Computed values

formula & space group & system & method & remark & result & experiment \\
\hline
Zr$_{4}$SnPN$_{2}$ & P$\bar{6}$m2, #187 & - & MACE-MPA-0 (machine-learned potential) & - & min. optical phonon freq. at Γ (imag. as negative) 80.23 cm⁻¹ & - \\
MnTiF6 & Fm-3m & - & WC & - & min. optical phonon freq. at Γ (imag. as negative) -33.56 cm⁻¹ & - \\
HfZrSe$_{3}$Te & P3m1, #156 & - & r²SCAN+D3(BJ) & - & min. optical phonon freq. at Γ (imag. as negative) 22.48 cm⁻¹ & - \\
Al$_{2}$AsSbO$_{8}$ & Cmmm, #65 & - & DFT-r2SCAN & - & min. optical phonon freq. at Γ (imag. as negative) 171.3 cm⁻¹ & - \\
Ir$_{4}$NiSi$_{2}$ & R$\bar{3}$m, #166 & +1.5% (0001) biaxial strain & DFT-r2SCAN & - & min. optical phonon freq. at Γ (imag. as negative) 109.8 cm⁻¹ & - \\
L12 Ag$_{3}$In & - & applied [110]–[001] shear of +1.8% & PET-MAD-S 1.6 (machine-learned potential) & - & min. optical phonon freq. at Γ (imag. as negative) 91.91 cm⁻¹ & - \\
anatase TiO$_{2}$ & - & +1% (100) biaxial strain & DFT-PBEsol & - & min. optical phonon freq. at Γ (imag. as negative) 122.7 cm⁻¹; Tr(κ$_{L}$)/3 at 300 K 8.699 W/(m K); κ$_{lat}$ ⊥ c at 300 K 10.47 W/(m K); c-axis lattice thermal conductivity at 300 K 5.153 W/(m K); Tr(κ$_{L}$)/3 at 300 K with zero isotopic mass variance 8.724 W/(m K) & TiO2 (I41/amd): thermal conductivity 13.9 W/(m K) (film, 345 nm, in the basal plane, 295 K, beam-offset time-domain thermoreflectance), thermal conductivity 4.3 W/(m K) (film, 345 nm, along c, 295 K, time-domain thermoreflectance); TiO2 (anatase, I41/amd): thermal conductivity 5.7 W/(m K) (300 nm polycrystalline sputtered film, through-thickness, electrical conductivity below 3 S/m, pulsed light heating thermoreflectance) \\
AgBrCl & P2$_{1}$/m, #11 & under uniaxial strain of +1% in the [010] direction & rVV10 & - & min. optical phonon freq. at Γ (imag. as negative) 29.98 cm⁻¹ & - \\
BaPbF6 & R-3m & on the lattice of BaSnF6 & DFT-r2SCAN & - & min. optical phonon freq. at Γ (imag. as negative) -83.91 cm⁻¹; mean electronic dielectric constant ε$_{∞}$ 2.558; directionally averaged long-wavelength refractive index 1.599; birefringence n$_{∥}$ − n$_{⊥}$ relative to the optic axis 0.061 & - \\
Al$_{3}$NPAs & P3m1, #156 & under uniaxial strain of -1% in the [1$\bar{1}$00] direction & PET-OMAD-S (machine-learned potential) & - & min. optical phonon freq. at Γ (imag. as negative) 47.18 cm⁻¹ & - \\
MgZn$_{3}$Se$_{2}$Te$_{2}$ & Cm, #8 & - & PET-OMAD-S (machine-learned potential) & - & min. optical phonon freq. at Γ (imag. as negative) 43.48 cm⁻¹ & - \\
RuCuZn$_{2}$ & P4/mmm, #123 & - & DFT (LDA) & - & min. optical phonon freq. at Γ (imag. as negative) 122.7 cm⁻¹ & - \\
LaCo$_{3}$Pd$_{2}$ & Cmmm, #65 & under uniaxial strain of -3% in the [010] direction & MACE-MPA-0 (machine-learned potential) & - & min. optical phonon freq. at Γ (imag. as negative) 77.47 cm⁻¹ & - \\
β-PbO$_{2}$ & P4$_{2}$/mnm, #136 & under uniaxial strain of -1.5% in the [100] direction & DFT (LDA) & doubtful: the cells may differ in a second way, such as a distortion that only some of them made, so their differences needn't come from the stated change & min. optical phonon freq. at Γ (imag. as negative) 89.18 cm⁻¹ & - \\
Ga5AsSb4 & R3m & - & DFT-r2SCAN & - & min. optical phonon freq. at Γ (imag. as negative) 35.97 cm⁻¹ & - \\
RbAu$_{3}$Si & R3m, #160 & - & DFT-PBEsol & - & min. optical phonon freq. at Γ (imag. as negative) 37.84 cm⁻¹ & - \\
Au2NiGa & P4/mmm & on the lattice of Ir2NiGa & PET-OMat-S (machine-learned potential) & - & min. optical phonon freq. at Γ (imag. as negative) -37.58 cm⁻¹ & - \\
CsK2InCl6 & R3 & - & DFT (LDA) & - & min. optical phonon freq. at Γ (imag. as negative) 42.04 cm⁻¹ & - \\
CaAgGeSi$_{2}$ & I4mm, #107 & - & PET-OMat-S (machine-learned potential) & - & min. optical phonon freq. at Γ (imag. as negative) 51.44 cm⁻¹ & - \\
XeC$_{2}$O$_{4}$F$_{2}$ & C2/m, #12 & P = 1 GPa & HSE06+D3(BJ) & - & min. optical phonon freq. at Γ (imag. as negative) 62.05 cm⁻¹ & - \\
Ga$_{3}$Al$_{2}$P$_{2}$Sb$_{3}$ & R3m, #160 & +0.5% (0001) biaxial strain & PET-OMAD-S (machine-learned potential) & - & min. optical phonon freq. at Γ (imag. as negative) 34.02 cm⁻¹ & - \\
Cs$_{2}$Au$_{2}$Se$_{3}$S & Amm2, #38 & - & DFT-r2SCAN & - & min. optical phonon freq. at Γ (imag. as negative) 21.44 cm⁻¹ & - \\
Cu4TiTe4 & I-42m & - & PET-OMat-S (machine-learned potential) & - & min. optical phonon freq. at Γ (imag. as negative) 59.58 cm⁻¹; Tr(κ$_{L}$)/3 at 300 K 2.944 W/(m K); κ$_{lat}$ ⊥ c at 300 K 3.209 W/(m K); c-axis lattice thermal conductivity at 300 K 2.413 W/(m K); Tr(κ$_{L}$)/3 at 300 K with zero isotopic mass variance 2.966 W/(m K) & - \\
Ga$_{6}$P$_{2}$As$_{3}$Sb & Pmm2, #25 & - & DFT-r2SCAN & - & min. optical phonon freq. at Γ (imag. as negative) 54.66 cm⁻¹; Tr(κ$_{L}$)/3 at 300 K 23.29 W/(m K); Tr(κ$_{L}$)/3 at 300 K with zero isotopic mass variance 23.77 W/(m K) & - \\